C10H12N6O4S2 (P-1) was studied in HSE, where its calculated energy gap equals 4.43 eV.
Within r2SCAN0, tetragonal calcium peroxide (No. 139) is found to have a calculated energy gap of 6.01 eV.
C26H16N6 (P-1) was studied in HSE, where its calculated energy gap equals 2.77 eV.
tetragonal MgGaVO4 (No. 91) was studied in HSE, where its calculated energy gap equals 3.02 eV.
rhombohedral KNa2SbBr6 (No. 146) was studied in r2SCAN+rVV10, where its calculated energy gap equals 3.50 eV.
cubic Rh2CrGe (No. 225) was studied in HSE, where its calculated energy gap equals 0.00 eV.
Within r2SCAN+rVV10, Bi2CuSe3Cl (P21/m) is found to have a calculated energy gap of 0.24 eV.
Within HSE, Ag2Ga2SeS3 (C2) is found to have a calculated energy gap of 2.03 eV.
The (10-10) face of hexagonal Y3RuAl3Sn2 (No. 189) (d_slab = 6.2 Å) was studied in HSE, where its calculated energy gap equals 0.00 eV.
Within HSE, trigonal AlCrUO6 (No. 163) is found to have a calculated energy gap of 2.63 eV.
trigonal Mg3Hg5S7Se (No. 156) was studied in B3LYP, where its calculated energy gap equals 0.90 eV.
Within HSE, C13H11Cl2CuN3OS (P-1) is found to have a calculated energy gap of 2.25 eV.
trigonal Sr2MgS3 (No. 164) was studied in HSE, where its calculated energy gap equals 3.47 eV.
BaIn4F12 (Im-3m) was studied in HSE, where its calculated energy gap equals 0.00 eV.
tetragonal Ca5Ag4Al (No. 123) was studied in GGA-PBEsol, where its calculated energy gap equals 0.00 eV.
orthorhombic MgAuO2 (No. 65) was studied in HSE, where its calculated energy gap equals 0.38 eV.
Within r2SCANh, orthorhombic barium indate is found to have a calculated energy gap of 2.13 eV. Experimentally, it has an optical gap of 2.94 eV (at an unstated temperature, by diffuse reflectance spectroscopy, on a polycrystal).
tetragonal CuCo3Al2 (No. 123) was studied in DFT-LDA, where its calculated energy gap equals 0.00 eV.
Within HSE, GeS (P4/m) is found to have a calculated energy gap of 1.61 eV. When GeS (orthorhombic, Pnma) is measured, the band gap is 1.8 eV.
orthorhombic CaB2C6 (No. 42) was studied in HSE, where its calculated energy gap equals 1.02 eV.
Within HSE, tetragonal Ag2CdO4 (No. 88) is found to have a calculated energy gap of 2.15 eV.
orthorhombic TaCuAl (No. 63) (NSP calculation) was studied in r²SCAN, where its calculated energy gap equals 0.00 eV.
The (11-20) face of trigonal RbPtO6I (No. 149) (d_slab = 7.8 Å) was studied in HSE, where its calculated energy gap equals 2.14 eV.
Within HSE, monoclinic Cs6H2BrF3 (No. 12) is found to have a calculated energy gap of 4.36 eV.